Calculated properties

1. Cu₃Lu₃SeS₅ (P31m, no. 157), +1.5% shear strain between [1-100] and [11-20]: r²SCAN+D4 calculated band gap 1.56 eV
2. Sn₂InSb (I4̄2d, no. 122): r²SCAN+rVV10 calculated band gap 0.00 eV
3. AlFBrI (R3m, no. 160), on the lattice of ScFBrI: HSE06+D3 calculated band gap 2.10 eV
4. Ga₂InBAs₄ (Pm, no. 6): DFT-PBEsol calculated band gap 0.00 eV
5. Ge₃S₄Se₂ (P3m1, no. 156): HSE06+D3(BJ) calculated band gap 0.62 eV
6. NiPd₂RuGe₂ (P4̄m2, no. 115), +1.5% uniaxial strain along [001], other dimensions held: r²SCAN+rVV10 calculated band gap 0.00 eV
7. C20H25NO5 (P1): r²SCAN+rVV10 calculated band gap 3.95 eV
8. (110)-oriented ULi₂Br₆ surface (C2/m, no. 12), 11.3 Å film: HISS (remark: doubtful: the cells may be in different spin or electronic states, so their differences needn't come from the stated change) calculated band gap 4.43 eV
9. InMoO3 (R-3): r²SCAN+U calculated band gap 1.92 eV
10. MgCeCl₆ (C2/m, no. 12): DFT-HSE06 calculated band gap 2.78 eV
11. TiZr₂S₂Se₄ (P3m1, no. 156), +2% biaxial strain in the (0001) plane: HSE06+D3(BJ) calculated band gap 0.82 eV
12. In₃TlH₄Se₄ (P1, no. 1): HISS calculated band gap 2.11 eV
13. NbMg₃Rb₂F₁₂ (R3̄m, no. 166): DFT-HSE06 calculated band gap 2.62 eV
14. In₂AlSe₃ (P1, no. 1), +3.6% uniaxial strain along [010]: GLLB-SC calculated band gap 1.62 eV
15. Pt₃RhV₂ (Pmm2, no. 25): SG4 calculated band gap 0.00 eV
16. Hf₄CB₃ (P4/mmm, no. 123): DFT-PBEsol calculated band gap 0.00 eV
17. zinc blende beryllium selenide: HSEsol calculated band gap 3.33 eV [lab value: band gap 4.2 eV]
18. alpha-elemental nitrogen (Pa3̄, no. 205), +0.75% shear strain between [001] and [110]: DD-r²SCANH calculated band gap 14.48 eV [lab value: N2 (Pa-3): optical gap 8.5 eV (film, 6 K, VUV absorption)]
19. Rb₂TeSe₄ (C2/m, no. 12): GW (G₀W₀@r²SCAN) calculated band gap 1.97 eV
20. InSc₃Na₄Si₈O₂₄ (P2, no. 3): DFT-HSE06 calculated band gap 6.65 eV
21. Cd2Ti2SnO8 (C2/m): AM05 calculated band gap 2.54 eV
22. Zn₃P₂S₈ (P4̄n2, no. 118): r²SCAN0 calculated band gap 4.47 eV [lab value: band gap 3.12 eV (optical)]
23. Mo4C3 (P63/mmc), no spin: DFT-r2SCAN calculated band gap 0.00 eV
24. (100)-oriented Ir₂USi₂ surface (P4/nmm, no. 129), 8.1 Å film: DFT-HSE06 (remark: not the ground state) calculated band gap 0.00 eV [lab value: bulk Ir2USi2 (CaBe2Ge2 type, P4/nmm): band gap 0 eV (a metal, no gap)]
25. SnGaAg (Fmmm, no. 69): BEEF-vdW calculated band gap 0.00 eV
26. BiCuOS (P4/nmm): DFT-HSE06 calculated band gap 1.43 eV [lab value: band gap 1.1 eV (tetragonal ZrCuSiAs type, powder, 300 K, UV-Vis diffuse reflectance)]
27. C6H16F2N2O6SU (P-1): DFT-HSE06 calculated band gap 4.50 eV
28. Sc3In2GaN6 (P3m1), +3.38% shear strain between [1-100] and [0001]: DFT-HSE06 calculated band gap 2.28 eV
29. TiRu4Pt (F-43m): r²SCAN+rVV10 calculated band gap 0.00 eV
30. Ga₂Bi₄S₉ (P3̄c1, no. 165): HSE06+D3 calculated band gap 1.08 eV
31. Ga₆NPSb₄ (Pmm2, no. 25): DFT-HSE06 calculated band gap 0.00 eV
32. PdY₄SeS₂ (P2/m, no. 10): DFT-r2SCAN calculated band gap 0.00 eV